* Cr15Ta16O84(SO4) (space group R3m): r2SCAN+rVV10 net magnetic moment μ 0.0 μB/atom
* TiTaMoCo (space group F-43m): r2SCAN maximum integrated spin magnetization within an atomic sphere 1.14 μ_B
* ScRu2Ga (space group P4/mmm): r2SCAN modulus of rigidity 79.4 GPa, Young modulus 208 GPa, negative ratio of transverse to axial strain 0.31, theoretical density 8.92 g/cm3, bulk modulus (K) 184 GPa, A_U 0.06
* BAl4PSb4 (space group #160): PBEsol lowest ω_opt(Γ) (< 0 if imaginary) 36.60 cm^-1
* WCrMn (space group #74): r2SCAN worst-axis ρ_0λ 15.5 ×10⁻¹⁶ Ω m²
* Cm(SO4)Cl (space group P21/c): r2SCAN Cl 3p orbital occupancy per atom 5.4, occupied Cl 3p band center relative to the valence band maximum -1.49 eV, O 2p orbital occupancy per atom 4.8, occupied O 2p band center relative to the valence band maximum -3.22 eV
* Sr2PdPt4Sn3 (space group #115): HSE06 computed bandgap 0.0 eV
* rock-salt SrO (space group #225): PBEsol orientation-averaged shear modulus G 59.6 GPa, aggregate Young's modulus 148 GPa, isotropic Poisson's ratio 0.238, elastic stiffness coefficient c11 184 GPa, elastic stiffness coefficient c12 48.9 GPa, elastic stiffness coefficient c13 48.9 GPa [experiment: shear modulus = 59 GPa (cubic, 293 K, polycrystal average from single-crystal data), Young's modulus = 143 GPa (cubic, polycrystal, 293 K), Poisson's ratio = 0.212 (300 K, Hill average of single-crystal elastic constants), C11 = 172.6 GPa (single crystal, 200 K), C12 = 45 GPa (NaCl type, single crystal, 298 K, adiabatic)]
* InSb2Se, two-dimensional structure, 2L, parallel, top-layer Sb over bottom-layer Se: HSE06+D3(BJ) density of states within about 0.2 eV of the Fermi energy 0.390 states/eV per atom
* amorphous Ta/Zr-doped HfO2 (17 cation % Ta and 7 cation % Zr): r2SCAN+rVV10 (remark: a learned potential made the glass) density (d) 9.021 g/cm3, Young modulus 142.889 GPa, avg. CN of cations 6.378, mean bond distance 2.087 Å, formation energy E_f -3.597 eV atom⁻¹
* Tl3O4 (space group #227): r2SCAN unscreened Drude plasma energy 3.04 eV, lowest plasmon energy 1.08 eV, transparency window width above the plasmon energy 0.00 eV, solar absorptance α_s (opaque) 72 %, daylight transmission at 10 nm thickness 84 %, mean interband ε″ (800–2500 nm) 1.7
* Mg4In2N (space group #141): r2SCAN modulus of rigidity 49 GPa, Young modulus 119 GPa
* CuNCO (space group #11): r2SCAN+D3(BJ) computed bandgap 3.1 eV
* iridium(111) bonded to aluminum fluoride (10−10) (rhombohedral trifluoride type): r2SCAN+rVV10 (remark: this method failed a lab check: a work of adhesion's change between two substrates) interface separation energy 0.23 J/m^2, work of adhesion W_ad (at most 2γ_metal) 0.23 J/m^2, contact angle 157 °
* Pb2SnS3 (space group Pmmn), (010) surface, 6.2 Å film: HSE06 computed bandgap 1.0 eV
* Ra2BiFeO6 (space group #225): r2SCAN+U electron DOS effective mass 0.20 m_e, conduction-band effective DOS at room temperature 2.2e+18 cm⁻³, splitting between the lowest CB and the next like-spin CB 1.50 eV, hole effective mass 0.71 m_e, valence-band density-of-states effective mass 1.8 m_e, valence-band effective DOS at room temperature 6e+19 cm⁻³
* BaAg2Pd (space group #63), (100) in-plane biaxial strain of +1.6%: r2SCAN cell volume per atom 25 A^3/atom
* GaRhO4 (space group #14): HSE06 computed bandgap 1.0 eV
* Na2Mn2As2O (space group #139): r2SCAN net magnetic moment μ 0.0 μB/atom
* LiScTiO4 (space group #74): r2SCAN shifted to the HSE06 gap threshold energy for direct absorption of 1 per micrometer 4.34 eV, computed absorption onset relative to the band gap 0.17 eV, threshold energy for direct absorption of 10 per micrometer 4.89 eV, α at 589 nm (direct transitions only) 0.00 per μm, η_max of an ideal 0.5 μm thick solar cell (direct transitions only) 0.0 %
* V4Re (space group I4/m): PET-OMat-S (machine-learned potential) bulk modulus B 208 GPa
* Cu3O2(AsF6) (space group C2/m), (110) surface, ending in O over 2 Cu: r2SCAN+rVV10 WF 5.9 eV
* Fr3CoBr5 (space group #140): r2SCAN+U+rVV10 nearest-neighbour Co–Br distance 2.41 Å, nearest-neighbour Fr–Br distance 3.62 Å
* AgTlO2 (space group R-3m), +3.6% biaxial strain in the (11-20) plane: r2SCAN c lattice constant 19.90 Å, theoretical density 8.464 g/cm3, nearest-neighbor distance averaged over all atoms 2.164 Å, smallest first-neighbour distance of silver 2.125 Å, maximum first-shell Ag–neighbour separation r_max 2.125 Å, strain component in the direction normal to (11-20) -3.584 % [experiment: unstrained AgTlO2 (3-layer polytype, R-3m): a = 3.568, c = 18.818 Å (powder)]
* MgHgSi2P4 (space group #82), point defect Va_P, at the allowed chemical potentials that minimize its formation energy: r2SCAN with HSE06 band edges (remark: further charges may be stable) defect formation energy at the valence band maximum (q = +3) 1.05 eV, defect formation energy at the valence band maximum (q = +2) 1.40 eV, defect formation energy at the valence band maximum (q = +1) 1.70 eV, defect formation energy at the valence band maximum (q = 0) 2.55 eV, defect formation energy at the valence band maximum (q = -1) 3.54 eV, defect formation energy at the valence band maximum (q = -2) 5.75 eV
* BiOSe (space group #139): r2SCAN (remark: elastically unstable) theoretical density 8.14 g/cm3
* Cr(PO4)F (space group #15), for T = 300 K: r2SCAN+U third-order force as a percentage of the second-order force for classical thermal displacements 16, percentage contribution of four-phonon processes to the scattering of heat-carrying phonons 18, percentage of lattice thermal conductivity from wave-like tunnelling 5
* LaMg6Ge2 (space group #123): r2SCAN ε″ (interband, 3 eV) 11, ε″ (interband, 5 eV) 3.3
* Fm-3m Pt(111) on P63/mmc MoSe2(0001): r2SCAN+rVV10 (remark: this method failed a lab check: work of separation) work of separation per unit area 1.18 J/m^2
* La6UO12 (space group #148): TASK computed bandgap 2.4 eV
* epsilon-Fe2N-type W2C: PBEsol + spin-orbit coupling EPC constant λ 0.93, relative contribution of the three lowest phonon branches to λ 26 %, superconducting T_c 9.8 K, anisotropic superconducting transition temperature 10 K, McMillan T_c 10 K, T_c^AD 11 K [experiment: W2C (hexagonal): superconducting temperature = 2.74 K]
* NaCmTiO4 (space group #129): r2SCAN electron effective mass in the ab plane 0.62 m_e